Calculated properties

1. La2NdAg (No. 139): DFT-PBEsol volume 29.2 Å³/atom
2. Sn5Si7 (Cm), at 1.5 GPa: DFT (LDA) volume 25.6 Å³/atom
3. Sm2Au2In (Cmmm): MACE-MPA-0 (machine-learned potential) volume 25.2 Å³/atom
4. Cs2SnF4I2 (No. 139): DFT-HSE06 volume 31.0 Å³/atom
5. InAl2P2Bi (No. 8): PET-OMAD-S (machine-learned potential) volume 25.2 Å³/atom
6. CaNiRuB2 (C2/c): DFT-r2SCAN volume 13.4 Å³/atom
7. ZrCo2Sb2 (P-3m1): DFT-PBEsol volume 17.8 Å³/atom
8. Ba3MgO (No. 221): DFT-PBEsol volume 33.2 Å³/atom
9. HfZr3 (No. 194): DFT-r2SCAN volume 23.2 Å³/atom
10. Th2Ga (No. 140): r2SCAN+rVV10 volume 27.3 Å³/atom; vs expt.: volume 27.75 Å³/atom (diffraction)
11. Cs2LiNpI6 (No. 166): r2SCAN+U volume 45.4 Å³/atom
12. TaW5 (No. 65), -1.2% [001] uniaxial strain: EAM (force field) volume 16.0 Å³/atom
13. NaPdGaO4 (No. 74): DFT-r2SCAN volume 11.6 Å³/atom
14. PbSiTe3 (No. 12): r2SCAN+rVV10 volume 34.3 Å³/atom
15. AgP3 (No. 122): DFT-r2SCAN volume 19.5 Å³/atom
16. Sc2GeBr2 (No. 166): r2SCAN+rVV10 volume 24.6 Å³/atom